[r2SCAN+rVV10] monoclinic K2InNpBr8 in P2/m: energy above hull = 93 meV/atom, cohesive energy = 3.35 eV/atom, density = 4.17 g/cm³, formation energy with spin-orbit coupling = -1.553 eV/atom
[DFT (LDA)] cubic nickel (Ni) in Fm-3m, uniaxial strain ε = -0.75% along [111]: density of states within about 0.2 eV of the Fermi level = 1.752 states/eV per atom, mean Fermi velocity = 2.729 10⁵ m/s, spin polarisation near the Fermi level = -78.89 %, largest spin moment on one atom = 0.601 μB [experimental value: unstrained Ni (Fm-3m): ordered moment 0.6 μB (for Ni, reduced to saturation at 0 K)]
[r2SCAN with HSE06 band edges] orthorhombic dithorium oxide phosphate (Th2O(PO4)2) in Cmce, point defect F_O, at (0, 0, 0), Wyckoff 4a (remark: further charges may be stable): transition level above valence band (+1/0) = 5.68 eV, transition level below conduction band (+1/0) = 1.27 eV
[r2SCAN+U] triclinic Cu2Fe3Sn(PO4)6 in P1: volume = 12.1 Å³ per atom
[DFT-r2SCAN] tetragonal YSc2In in P4/mmm: unscreened plasma energy of free electrons = 2.69 eV, least unscreened plasma energy over polarisations = 2.46 eV, lowest plasmon = 12.93 eV, plasmonic quality −ε1/ε2 at 633 nm = 0.49, sunlight absorbed by an opaque piece = 44 %, daylight through a 10 nm film = 38 %
[r2SCAN with HSE06 band edges] calcium ferrite-type magnesium aluminium oxide, point defect V_O, Wyckoff position 4c at (0.09, 0.25, 0.57) (remark: further charges may be stable): zero phonon line (hole capture at charge +1) = 4.24 eV, relaxation energy (hole capture at charge +1) = 1.86 eV, mean phonon energy (hole capture at charge +1) = 69 meV, lower bound on the Huang Rhys factor (hole capture at charge +1) = 27.0, classical barrier to nonradiative capture (hole capture at charge +1) = 0.76 eV, emission peak if radiative (hole capture at charge +1) = 2.38 eV
[r2SCAN + spin-orbit coupling] monoclinic Sr3SeO6 in P2_1/c, mobile holes (h⁺) (remark: The holes are so heavy that they may hop rather than move in bands, which the calculation assumes): Seebeck coefficient at 600 K (doping 1e+18 per cm³) = 854 μV/K, Seebeck coefficient at 600 K (doping 1e+19 per cm³) = 656 μV/K, Seebeck coefficient at 600 K (doping 1e+20 per cm³) = 457 μV/K, Seebeck coefficient at 600 K (doping 1e+21 per cm³) = 261 μV/K
[r2SCAN+rVV10] Cs4Y3NpSe8 in R-3m: volume = 32.5 Å³ per atom
[DFT-r2SCAN] (11-20)-oriented rhombohedral Sc2BiS surface in R-3m, slab thickness = 3.8 Å: density of states within about 0.2 eV of the Fermi level = 0.724 states/eV per atom
[DFT-r2SCAN] hexagonal Ti4SnC2Te in P-6m2: states at Fermi level with spin-orbit coupling = 0.47 per eV per atom
[r2SCAN+rVV10] Ca3AlSb3 in Pnma, (100) surface, ending in Sb over Ca, from the bulk band edges: surface ionization energy = 3.66 eV
[DFT-r2SCAN] rhombohedral AgMn3Cr8S16 in R3m: magnetisation = 0.85 T, spin polarisation at Fermi level = 100 %
[r2SCAN+rVV10 with HSE06 band edges] YSb(100)/PrOI(001) Schottky contact (remark: this method failed a lab check: a barrier's change between two metals on one substrate; 4f levels left out): electron barrier = 1.28 eV, hole barrier = 3.05 eV
[r2SCAN+U shifted to the HSE06 gap] RbCr(C2O4)2·2H2O in C2/m: refractive index at long wavelengths = 1.58, electronic permittivity = 2.49, refractive index at 589 nm = 1.60, birefringence at long wavelengths = 0.308, birefringence at 589 nm = 0.332, Abbe number = 43
[DFT-r2SCAN] K2NaLaF6 in I4/m, +0.75% biaxial strain in the (001) plane: mean electron effective mass = 0.57 electron masses
[PBEsol on HSE06 bands + spin-orbit coupling] B1 baria, mobile holes (h⁺) (remark: The power factor isn't converged with the carriers' mesh of wavevectors): drift mobility at 300 K = 11 cm²/(V s), weighted mobility at 300 K = 64 cm²/(V s), diffusion coefficient at 300 K = 0.28 cm²/s, momentum relaxation time at 300 K = 6.8 fs, acoustic branches share of resistance to nearest 5 percent = 5, conductivity mass at 300 K = 1.0 m_e
[DFT-HSE06] orthorhombic strontium zincate (SrZnO2) in Pnma: computed band gap = 3.85 eV [experimental value: SrZnO2 (Pnma): band gap 3.95 eV (nanostructure, optical absorption edge)]
[DFT-HSE06] rhombohedral K3LiPb3O8 in R-3m: computed least direct gap = 2.45 eV, computed band gap with spin-orbit coupling = 2.35 eV, computed least direct gap with spin-orbit coupling = 2.45 eV
[r2SCAN+U] triclinic CoVO3 in P-1: mean Bader basin volume (Co) = 9.0 Å³, mean Bader basin volume (V) = 7.0 Å³, mean Bader basin volume (O) = 11.4 Å³
[G₀W₀@r2SCAN] monoclinic GeP in C2/m, on the r2SCAN+rVV10 structure: computed band gap = 1.21 eV [experimental value: band gap 0.9 eV]
[r2SCAN+rVV10] orthorhombic RaAuAmSe3 in Cmcm: site moments (Au) = -0.06 μB, site moments (Am) = 6.04 μB
[DFT-r2SCAN] hexagonal ordered Mg7Ga0.5Al0.5 in P-6m2: bulk modulus = 43 GPa
[DFT-PBEsol] trigonal Pb3HgS2Te2 in P3m1: lowest optical phonon at the zone centre (negative if imaginary) = 16.16 cm⁻¹
[r2SCAN+rVV10] monoclinic KY3Ag2Se6 in C2/m: electrons per atom (filled shells, K 3p) = 6.0, band centre from the valence band top (filled shells, K 3p) = -12.90 eV, electrons per atom (filled shells, Ag 4d) = 9.9, band centre from the valence band top (filled shells, Ag 4d) = -3.04 eV, electrons per atom (filled shells, Y 4d) = 1.8, electrons per atom (filled shells, Se 4p) = 4.8